DFT results

At the r2SCAN+rVV10 shifted to the HSE06 gap level, NaAgTiCl6 [P312] shows a calculated excess of the optical onset over the energy gap of 0.10 eV, a direct absorption onset at α = 10 μm⁻¹ of 2.42 eV, a direct optical absorption coefficient α at λ = 589 nm of 0.00 per μm and an ideal solar conversion efficiency of a 0.5 micron thick PV cell without phonon-assisted absorption of 11.7 %.

According to HSE06 + spin-orbit coupling, ordered In0.125Ga0.875Sb [F-43m, #216] has a S_undoped(300 K) of -527 uV/K, a S_undoped(600 K) of -248 uV/K and a S_undoped(900 K) of -177 uV/K.

According to r2SCAN+rVV10 with HSE06 band edges, BaMg2Bi2 (10-11) deposited on SnO2 (100) has a valence band step from SnO2 to BaMg2Bi2 of 3.84 eV and a conduction band step from SnO2 to BaMg2Bi2 of 1.56 eV.

According to r²SCAN, CuInPdZr [F-43m, #216] has a per-atom electron population of the occupied In(5s) states of 1.1, an In 5s-band center vs. E_F (occupied states) of -6.42 eV, a per-atom electron population of the occupied In(5p) states of 2.6 and an In 5p-band center vs. E_F (occupied states) of -2.93 eV.

According to r²SCAN, CrSbSe [P213, #198] has a bulk modulus of 75 GPa.

At the r²SCAN level, Ag4CaGa2 [P42/mnm, #136] shows a per-atom electron population of the occupied Ag(4d) states of 9.8, an Ag 4d-band center vs. E_F (occupied states) of -5.16 eV, a per-atom electron population of the occupied Ga(4s) states of 1.5, a Ga 4s-band center vs. E_F (occupied states) of -6.56 eV, a per-atom electron population of the occupied Ga(4p) states of 2.8 and a Ga 4p-band center vs. E_F (occupied states) of -2.67 eV.

At the HSE06 level, a neutral Ga vacancy (site 5 of 8) in As4Ga8PSb3 [Cm, #8] (32-atom cell, from the pure elements) (remark: doubtful: it includes the strain energy of another functional's geometry) shows a ΔE_f of 3.20 eV.

According to r²SCAN, CSi2 [I-4m2, #119] has a lowest optical-branch frequency at the BZ center (negative for an imaginary mode) of 184.2 1/cm.

According to r²SCAN, Pt2Rh3V3 [Immm, #71] has a largest on-site spin moment (sphere-integrated) of 0.97 μB.

According to r²SCAN, IrNi5Zn6 [Cmmm, #65] has an absorption cross section per unit volume of a small sphere in water from 400 to 700 nm of 23 μm²/μm³ and an absorption cross section per unit volume of a small sphere in water from 700 to 1350 nm of 5.6 μm²/μm³.

According to HSE06, Au2CoNi2 [I4mm, #107] (remark: doubtful: it includes the strain energy of another functional's geometry) has a formation energy per atom of 0.02 eV atom⁻¹.

At the PET-OMat-S (machine-learned potential) level, C4CrMoSi2 [P3m1, #156] shows a bulk modulus of 187 GPa.

At the r2SCAN+rVV10 level, the (110) surface of Sr3Al2Bi4 [C2/c] (ending in half a plane of Sr over Bi) shows an average surface stress (f_xx + f_yy)/2 (positive in tension) of 0.2 N/m.

According to r2SCAN+rVV10, BaCs6I8 [R-3, #148] has an energy above the convex hull of 47 meV atom⁻¹, a crystal binding energy relative to isolated atoms of 3.05 eV atom⁻¹, a theoretical density of 4.02 g cm⁻³ and a formation energy per atom including spin-orbit coupling of -1.805 eV atom⁻¹.

At the r²SCAN level, Hf10Sn7 [P-31m, #162] shows a resistivity–mean free path product along the worst axis of 43.6 ×10⁻¹⁶ Ω m².

At the r²SCAN level, Co10GeB3 [Fm-3m] shows a μ_Ge of -0.03 μB and a μ_B of -0.09 μB.

In the lab, Ba5O15Ta4 (P-3m1) shows a volume of 14.23 Å³/atom (diffraction). According to r²SCAN, hexagonal perovskite Ba5O15Ta4 has an atomic volume of 14.4 Å³/atom.

According to r²SCAN, AcAg2F8Na [I422, #97] has an unsigned on-site spin magnetic moment (Ag, w/ SOC) of 0.58 μB.

At the HSE06 level, a Si antisite on the S site in CsS4SiSm [P212121, #19] (site 4a at 0.12 0.07 0.22) (remark: 4f levels left out) shows a (+2/+1) level relative to the valence band maximum of 1.50 eV, a (+2/+1) level's depth below the conduction band minimum of 2.32 eV, a (+1/0) level relative to the valence band maximum of 1.89 eV, a donor ionization energy (+1/0) of 1.93 eV, an acceptor ionization energy (0/-1) of 2.82 eV and a (0/-1) level's depth below the conduction band minimum of 1.00 eV.

At the r²SCAN level, CaLa4Zn [P4/mmm] shows a plasma frequency ω_p of 2.39 eV, a r.m.s. Fermi speed of 2.69 ×10⁵ m/s, a ρ_0 × λ of 24.8 ×10⁻¹⁶ Ω m², a ħω_p,min of 1.84 eV, a largest principal value of ω_p of 2.62 eV and a best-axis ρλ of 21.4 ×10⁻¹⁶ Ω m².

According to r²SCAN, Co4GaSi3Sr2 [P4mm, #99] has a bulk modulus of 79 GPa.

According to r2SCAN+U, CaFe2O4 [Pnma] has an elastic modulus c44 of 96.5 GPa, an elastic modulus c55 of 91.4 GPa and an elastic modulus c66 of 85.6 GPa.

According to r²SCAN, ordered Mg0.5Zn0.5In7 [P4/mmm, #123] has a Zn 3d partial density of states at the Fermi level per eV per Zn atom of 0.006, an In 5s partial density of states at the Fermi level per eV per In atom of 0.12 and an In 5p partial density of states at the Fermi level per eV per In atom of 0.26.

At the PBEsol level, HNdS [P4/nmm, #129] shows a highest spin moment of any atom of 2.878 μB.